r2SCAN predicts that Ti6IrAs2 [P-62m, hexagonal] has a convex hull distance ΔE_hull of 49 meV atom⁻¹, an atomisation energy per atom of 5.39 eV atom⁻¹, a D(E_F) of 0.67 per eV per atom, a bare electronic specific heat coefficient γ of 14.13 mJ/(mol K²), a crystallographic density D_x of 7.17 g/cc and a formation enthalpy with spin-orbit coupling of -0.839 eV atom⁻¹.
r2SCAN gives VAuZn [Cmcm, orthorhombic] a convex hull distance ΔE_hull of 0.0 meV atom⁻¹, an atomisation energy per atom of 3.38 eV atom⁻¹, a D(E_F) of 0.55 per eV per atom, a bare electronic specific heat coefficient γ of 3.90 mJ/(mol K²), a crystallographic density D_x of 11.48 g/cc and a formation enthalpy with spin-orbit coupling of -0.212 eV atom⁻¹.
r2SCAN gives Ce2Re3Si5 [P4/mnc, tetragonal] a convex hull distance ΔE_hull of 0.0 meV atom⁻¹, an atomisation energy per atom of 6.01 eV atom⁻¹, a D(E_F) of 0.72 per eV per atom, a bare electronic specific heat coefficient γ of 17.0 mJ/(mol K²), a crystallographic density D_x of 9.58 g/cc and a formation enthalpy with spin-orbit coupling of -0.607 eV atom⁻¹. Experimentally, Ce2Re3Si5 (P4/mnc) has a Sommerfeld coefficient of 39.2 mJ/(mol K²) (from 2 to 8 K, from the heat capacity, on a single crystal).
r2SCAN predicts that CuMnS2 [P-4m2, tetragonal] has a convex hull distance ΔE_hull of 15 meV atom⁻¹, an atomisation energy per atom of 3.95 eV atom⁻¹, a D(E_F) of 0.42 per eV per atom, a bare electronic specific heat coefficient γ of 4.00 mJ/(mol K²) and a crystallographic density D_x of 4.00 g/cc.
r2SCAN predicts that CaLaMg4Pt2 [Amm2, orthorhombic] has a convex hull distance ΔE_hull of 7 meV atom⁻¹, an atomisation energy per atom of 3.74 eV atom⁻¹, a D(E_F) of 0.59 per eV per atom, a bare electronic specific heat coefficient γ of 11.04 mJ/(mol K²), a crystallographic density D_x of 5.99 g/cc and a formation enthalpy with spin-orbit coupling of -0.694 eV atom⁻¹.
r2SCAN predicts that La2Pt4Ga3P [P-4m2, tetragonal] has a convex hull distance ΔE_hull of 63 meV atom⁻¹, an atomisation energy per atom of 5.33 eV atom⁻¹, a D(E_F) of 0.55 per eV per atom, a bare electronic specific heat coefficient γ of 12.9 mJ/(mol K²), a crystallographic density D_x of 11.26 g/cc and a formation enthalpy with spin-orbit coupling of -1.064 eV atom⁻¹.
r2SCAN predicts that V7Rh6 [R-3m, rhombohedral] has a convex hull distance ΔE_hull of 197 meV atom⁻¹, an atomisation energy per atom of 5.26 eV atom⁻¹, a D(E_F) of 0.78 per eV per atom, a bare electronic specific heat coefficient γ of 23.9 mJ/(mol K²) and a crystallographic density D_x of 8.79 g/cc.
r2SCAN gives RaAl2Sn2 [I4/mmm] a convex hull distance ΔE_hull of 65 meV atom⁻¹, an atomisation energy per atom of 3.34 eV atom⁻¹, a D(E_F) of 0.31 per eV per atom, a bare electronic specific heat coefficient γ of 3.65 mJ/(mol K²), a crystallographic density D_x of 5.79 g/cc and a formation enthalpy with spin-orbit coupling of -0.306 eV atom⁻¹.
r2SCAN gives Ti3NbCo2 [P4/mmm, tetragonal] a convex hull distance ΔE_hull of 29 meV atom⁻¹, an atomisation energy per atom of 5.23 eV atom⁻¹, a D(E_F) of 0.68 per eV per atom, a bare electronic specific heat coefficient γ of 9.60 mJ/(mol K²) and a crystallographic density D_x of 6.64 g/cc.
r2SCAN predicts that MnFe2Ge3 [Cmmm, orthorhombic] has a convex hull distance ΔE_hull of 54 meV atom⁻¹, an atomisation energy per atom of 4.07 eV atom⁻¹, a D(E_F) of 0.43 per eV per atom, a bare electronic specific heat coefficient γ of 6.00 mJ/(mol K²) and a crystallographic density D_x of 7.23 g/cc.
r2SCAN gives Y2Pt9Bi [P4/mmm, tetragonal] a convex hull distance ΔE_hull of 54 meV atom⁻¹, an atomisation energy per atom of 5.85 eV atom⁻¹, a D(E_F) of 0.45 per eV per atom, a bare electronic specific heat coefficient γ of 12.7 mJ/(mol K²), a crystallographic density D_x of 17.12 g/cc and a formation enthalpy with spin-orbit coupling of -0.646 eV atom⁻¹.
r2SCAN gives CaYSc2 [P4mm, tetragonal] a convex hull distance ΔE_hull of 105 meV atom⁻¹, an atomisation energy per atom of 3.46 eV atom⁻¹, a D(E_F) of 0.44 per eV per atom, a bare electronic specific heat coefficient γ of 4.16 mJ/(mol K²) and a crystallographic density D_x of 2.91 g/cc.
r2SCAN gives Sr2GaTcO6 [Fm-3m, cubic] a convex hull distance ΔE_hull of 10 meV atom⁻¹, an atomisation energy per atom of 5.42 eV atom⁻¹, a D(E_F) of 0.30 per eV per atom, a bare electronic specific heat coefficient γ of 7.1 mJ/(mol K²) and a crystallographic density D_x of 6.10 g/cc.
r2SCAN gives CoSi4 [P3121] a convex hull distance ΔE_hull of 167 meV atom⁻¹, an atomisation energy per atom of 4.75 eV atom⁻¹, a D(E_F) of 0.29 per eV per atom, a bare electronic specific heat coefficient γ of 3.45 mJ/(mol K²) and a crystallographic density D_x of 4.17 g/cc.
r2SCAN gives ScHfFeCo [P4mm, tetragonal] a convex hull distance ΔE_hull of 93 meV atom⁻¹, an atomisation energy per atom of 5.14 eV atom⁻¹, a D(E_F) of 0.24 per eV per atom, a bare electronic specific heat coefficient γ of 2.28 mJ/(mol K²), a crystallographic density D_x of 9.14 g/cc and a formation enthalpy with spin-orbit coupling of -0.203 eV atom⁻¹.
r2SCAN gives Pd2AuZn [Fm-3m, cubic] a convex hull distance ΔE_hull of 51 meV atom⁻¹, an atomisation energy per atom of 3.62 eV atom⁻¹, a D(E_F) of 0.25 per eV per atom, a bare electronic specific heat coefficient γ of 2.32 mJ/(mol K²), a crystallographic density D_x of 12.91 g/cc and a formation enthalpy with spin-orbit coupling of -0.353 eV atom⁻¹.